Direct gap: theory against experiment

litharge (PbO). Calculations give 2.56 eV with r²SCAN, 2.15 eV with optB86b-vdW, 2.21 eV with PBE, 2.14 eV with LDA, 3.23 eV with HSE06, 2.25 eV with revTPSS, 2.09 eV with PBEsol and 2.59 eV with GW (G0W0@r2SCAN). Measurements give 2.84 eV (smallest direct gap, 300 K, optical absorption).

tetragonal BiOI (P4/nmm). Calculations give 2.70 eV with GW (G0W0@PBE), 2.85 eV with GW (G0W0@LDA), 3.29 eV with GLLB-SC, on the r2SCAN+rVV10 structure, 2.16 eV with mBEEF, 1.71 eV with LDA, 2.70 eV with GW (G0W0@PBEsol), 2.20 eV with r²SCAN and 3.39 eV with PBE0. Measurements give 1.94 eV (smallest direct gap, 298 K, optical absorption).

matlockite-type BiOCl. Calculations give 3.07 eV with PBE, 3.43 eV with r²SCAN, 4.73 eV with G0W0@HSE06, 3.76 eV with GW (G0W0@PBE), 3.81 eV with GW (G0W0@PBEsol), 2.90 eV with PBEsol, 4.96 eV with PBE0 and 2.83 eV with LDA. Measurements give 3.5 eV (smallest direct gap, 298 K, optical absorption).

gray Se. Calculations give 1.77 eV with MS2, 1.19 eV with r2SCAN+D3(BJ)+SOC, 1.28 eV with r2SCAN+D3(BJ), 1.19 eV with PBE, 1.81 eV with GW (G0W0@r2SCAN), 2.08 eV with GW (G0W0@HSE06), 1.81 eV with HSE06 and 0.93 eV with LDA. Measurements give 1.95 eV (smallest direct gap, at an unstated temperature).

Ag2Nb4O11 (R3c). Calculations give 2.73 eV with r²SCAN and 3.85 eV with HSE06. In the lab it is 3.3 eV (smallest direct gap, powder, UV-visible diffuse reflectance).

cubic BAs. Calculations give 4.10 eV with GW (G0W0@PBEsol), 3.27 eV with PBE, 4.11 eV with HSE06, 3.44 eV with r²SCAN, 3.26 eV with PBEsol, 4.85 eV with PBE0, 4.11 eV with GW (G0W0@PBE) and 4.29 eV with GW (G0W0@r2SCAN). In the lab it is 4.12 eV (smallest direct gap, 298 K, ellipsometry).

galena (PbS). Calculations give 0.84 eV with HSE06, 0.71 eV with GW (G0W0@PBE), 0.92 eV with GW (G0W0@r2SCAN), 3.13 eV with CAM-B3LYP, on the r2SCAN+rVV10 structure, 0.49 eV with PBE, 0.62 eV with GW (G0W0@PBEsol), 1.37 eV with PBE0 and 1.19 eV with mBJ. Measurements give 0.41 eV (smallest direct gap, rocksalt, 300 K, direct).

marcasite-type RuSb2. Calculations give 0.57 eV with mBJ, 0.72 eV with DD-RSH-CAM, on the r2SCAN structure, 0.65 eV with PBEsol-1/2, on the r2SCAN structure, 1.00 eV with r2SCANh, on the r2SCAN structure, 1.56 eV with PBE0, 1.66 eV with r2SCAN0, on the r2SCAN structure, 0.40 eV with HLE17, on the r2SCAN structure and 0.61 eV with r²SCAN. Experiment gives 0.79 eV (smallest direct gap, orthorhombic marcasite-type, single crystal, along c, infrared reflectivity).

triclinic Ag2Mo2O7. Calculations give 2.04 eV with r2SCAN+D4, 3.12 eV with HSE06, 1.76 eV with r2SCAN+rVV10, 3.70 eV with GW (G0W0@r2SCAN), 2.11 eV with vdW-DF-cx, 1.29 eV with PBEsol, 1.81 eV with r²SCAN and 1.42 eV with LDA. Measurements give 2.71 eV (smallest direct gap, diffuse reflectance).

V2O5 (Pmmn). Calculations give 1.84 eV with LDA, 4.07 eV with HSE06, 2.17 eV with r²SCAN, 2.35 eV with PBE and 4.83 eV with PBE0. Measurements give 2.3 eV (smallest direct gap, powder, diffuse reflectance).

SrZn2P2 (P-3m1). Calculations give 1.89 eV with GW (G0W0@r2SCAN), 1.84 eV with TASK, 1.74 eV with HSEsol, 1.79 eV with HSE06, 0.87 eV with PBE+rVV10L, 1.27 eV with r²SCAN, 1.51 eV with GLLB-SC and 0.89 eV with PBEsol. Experiment gives 1.89 eV (smallest direct gap, powder, diffuse reflectance).

CrSiTe3 (R-3). Calculations give 1.28 eV with HSE06, 0.96 eV with r2SCAN+rVV10 and 0.99 eV with r²SCAN. Measurements give 1.2 eV (smallest direct gap).

chalcostibite CuSbS2. Calculations give 1.67 eV with HSE06, 0.84 eV with PBE, 1.08 eV with r2SCAN+D3, 0.71 eV with LDA, 2.33 eV with PBE0, 0.99 eV with r²SCAN, 0.91 eV with PBEsol and 1.28 eV with GW (G0W0@PBE). Experiment gives 1.41 eV (smallest direct gap, orthorhombic chalcostibite, powder, UV-VIS-NIR diffuse reflectance), 1.6 eV (smallest direct gap, 300 K, optical absorption) and 1.45 eV (smallest direct gap, powder, diffuse reflectance).

cubic BaSnO3. Calculations give 0.72 eV with AM05, 2.51 eV with GW (G0W0@PBE), 0.97 eV with PBE, 3.77 eV with PBE0, 2.04 eV with r²SCAN, 1.93 eV with GW (G0W0@PBEsol), 3.43 eV with GW (G0W0@r2SCAN) and 0.96 eV with PW91. In the lab it is 3.57 eV (smallest direct gap, cubic perovskite, single crystal, 300 K, STEM-EELS).

alpha-Al4SiC4. Calculations give 1.73 eV with PBEsol+D3(BJ), 1.77 eV with PBE, 1.82 eV with LDA, 2.66 eV with HSE06, 2.92 eV with GW (G0W0@r2SCAN), 2.15 eV with r²SCAN, 1.70 eV with PBEsol and 3.40 eV with PBE0. Measurements give 3.2 eV (smallest direct gap, hexagonal wurtzite-type Al4SiC4, phase modulated spectroscopic ellipsometry).

α-TeO2 (P41212). Calculations give 3.01 eV with LDA, 3.62 eV with LAK, 4.21 eV with HSE06, 2.88 eV with PBE, 2.93 eV with PBEsol, 3.50 eV with r²SCAN, 4.94 eV with PBE0 and 4.63 eV with GW (G0W0@r2SCAN). Measurements give 3.79 eV (smallest direct gap, alpha-TeO2 (paratellurite), powder, diffuse reflectance spectroscopy).